Calculations on InI [Cmcm] (at 1 GPa) with PBE0 yield a computed lowest direct bandgap of 1.859 eV.

Calculations on YNiH3 [Pm-3m] with r2SCAN yield a ρ of 5.80 g cm⁻³, an E_hull (compound itself excluded from the hull) of 77 meV per atom, a cohesive energy (E_coh) of 3.65 eV per atom and a total density of states (TDOS) at E_F of 0.16 per eV per atom.

With r2SCAN, we obtain for Ba2Ag2NiO2Se2 [I4/mmm, tetragonal] a site magnetic moment (max.) of 1.54 μB, a magnetisation μ_0M of 0.00 T and a lowest energy among non-FM spin configurations, referenced to FM of -102 meV per magnetic atom.

Calculations on In3AlP4 [Cm, monoclinic] with r2SCAN yield an electron effective mass m* of 0.12 m₀.

With a learned potential, harmonic, on a structure that the potential relaxed and DFT didn't, we obtain for Ti3Ni3Sb4 [I-43d, cubic] (element: Sb) a lowest Γ-point optical phonon frequency from a machine-learned potential (negative if imaginary) of 85 1/cm, a MLIP highest zone-center phonon frequency without the non-analytical correction of 310 1/cm, a lowest phonon frequency at cell-doubling wavevectors from a machine-learning potential (negative if imaginary) of 56 1/cm, an imaginary soft-mode frequency from an ML potential (most negative value, 0 if none) of 0 1/cm, a phonon ω_max (MLIP) of 310 1/cm and an average phonon frequency from a machine-learning interatomic potential of 169 1/cm.

Calculations on CdCr2O4 [Fd-3m, cubic] (in the unit cell of CoCr2O4) with LDA yield a highest spin moment of any atom of 2.949 μB.

Calculations on Al2NP [R3m, rhombohedral] with vdW-DF-C09 yield a lowest ω_opt(Γ) (< 0 if imaginary) of 147.2 1/cm.

With HSE06+D3, we obtain for WTe2 [R3m, rhombohedral] a computed band-gap energy of 1.1 eV. In experiments on WTe2 (1T', 6-layer polytype), the band gap is 0.06 eV (quantum spin Hall monolayer on bilayer graphene/6H-SiC, scanning tunneling spectroscopy).

Calculations on Rb4Cu4Br8Cl3 [P4/mmm, tetragonal] with r2SCAN+rVV10 yield a ρ of 4.40 g cm⁻³, an E_hull (compound itself excluded from the hull) of 13 meV per atom, a cohesive energy (E_coh) of 3.06 eV per atom and a total density of states (TDOS) at E_F of 0.20 per eV per atom.

With PBEsol, we obtain for rock-salt HoSb a net magnetization of 1.9 μB per atom.

Calculations on Cs2VO3 [Cmcm] with r2SCAN+U yield a ρ of 4.44 g cm⁻³ and an E_hull (compound itself excluded from the hull) of 66 meV per atom.

Calculations on Cd4SSeTe2 [C2/m, monoclinic] with SevenNet-0 (machine-learned potential) yield an incompressibility of 54 GPa.

With LDA, we obtain for RhO2 [P42/mnm, tetragonal] (in the unit cell of IrO2) a lowest ω_opt(Γ) (< 0 if imaginary) of 145.9 1/cm.

With RPBE, we obtain for tetragonal TiH2 (strained +3.38% in shear between [001] and [110]) a lowest ω_opt(Γ) (< 0 if imaginary) of 1036 1/cm.

With PBEsol, we obtain for Cu3In2AlO6 [C2/m, monoclinic] (ε = +2% along [100], all other strain components zero) a computed lowest direct bandgap of 1.081 eV.

Calculations on c-BN (+2.4% strain applied along the [110] axis) with LDA yield a computed lowest direct bandgap of 8.344 eV. Experiment gives BN (hexagonal (layered), P63/mmc) a smallest direct gap of 6.42 eV (film, 300 K, photocurrent excitation spectroscopy).

With HSE06, we obtain for periclase (MgO) a computed direct band gap of 6.54 eV. Experiment gives it a band gap of 7.8 eV (direct).

With r2SCAN, we obtain for LiAuSn [P63/mmc, hexagonal] an Allen-Dynes logarithmic average frequency ω_ln calculated with the r2SCAN functional of 6.3 meV, a r2SCAN London penetration depth λ_L in the clean limit of 39 nm, an intrinsic coherence length ξ_0 from r²SCAN of 595 nm, a superconducting gap variation over the Fermi surface (r2SCAN) of 75 % and a r2SCAN product λ⟨ω²⟩ of EPC constant and mean square phonon frequency of 84 meV².

With LDA, we obtain for a freestanding sheet of TiS2 (180°-twisted bilayer, S-on-S stacking) a N(E) within ~0.2 eV of E_F of 0.162 states/eV per atom.

With Boltzmann equation in PET-MAD, on a structure that the potential relaxed and DFT didn't, we obtain for SrSn2Se4 [Ama2] (temperature: 300) a relative coherence contribution to the lattice thermal conductivity at 300 K (BTE, machine-learned potential) of 50 %, a four-phonon scattering rate normalized to the total rate for heat-carrying phonons at 300 K (BTE with MLP force constants) of 12 % and a phonon MFP at 50% of cumulative κ_L at 300 K from the Boltzmann transport equation with an MLIP of 1.8 nm.

With PBEsol, we obtain for SnSiO4 [I-4, tetragonal] (in the unit cell of GeSiO4) an average distance from each atom to its closest neighbor of 1.684 angstrom and an average nearest-neighbor distance at the 4-coordinate Sn site of 1.942 angstrom.

With PBEsol, we obtain for InAlN2 [Pmc21, orthorhombic] a computed band-gap energy of 1.3 eV. As measured, Al0.5In0.5N (alloy, wurtzite, P63mc) has an optical gap of 2.56 eV (film, sputtered on sapphire, degenerate n-type 10^20-10^21 cm-3, Burstein-Moss shifted).

With PBE, we obtain for TbVB4 [Cmmm, orthorhombic] an incompressibility of 208 GPa.

With r2SCAN, we obtain for Hf2Au [I4/mmm, tetragonal] an atomic volume of 20 Å³ per atom. When it is measured, the volume is 20.19 Å³/atom (diffraction).

With PBEsol, we obtain for InAlSb2 [R3m, rhombohedral] an incompressibility of 48 GPa.

Calculations on I on the Cl site (site 3 of 3) in Cs5RbCl6 [P-3m1, trigonal] (1 out of 18) with PBEsol yield a computed max. energy gap near E_F of 4.389 eV and a computed energy gap between occupied and unoccupied states of 4.389 eV.

Calculations on a sheet of HfSeTe [P2/m] (1 layer) with PET-OMAD-S+D3(BJ) (machine-learned potential) yield a cleavage energy E_cl of 0.7 J m⁻².

Calculations on NaReO3 [Pm-3m, cubic] with r2SCAN, from the Fermi surface yield a mean plasma frequency of 5.47 eV.

Calculations on W3S3TeSe2 [Cm, monoclinic] with HSE06@PBE yield a computed band-gap energy of 1.2 eV.

With r2SCAN, we obtain for zinc-blende MgSe [F-43m, cubic] an atomic volume of 26 Å³ per atom.

With r2SCAN, we obtain for perovskite-type NdRh3B (remark: 4f moments left out; the magnetic order is undecided) a site magnetic moment (max.) of 0.23 μB, a magnetisation μ_0M of 0.10 T, an absolute spin polarisation at the Fermi level of 18 % and a lowest energy among non-FM spin configurations, referenced to FM of 3 meV per magnetic atom. Experimentally, it has a saturation moment per atom of 0.46 μB (polycrystal, magnetization at 2 K in 120 kOe).

Calculations on Lu2NiPd [P4/mmm, tetragonal] with r2SCAN yield a net magnetization of 0.0 μB per atom.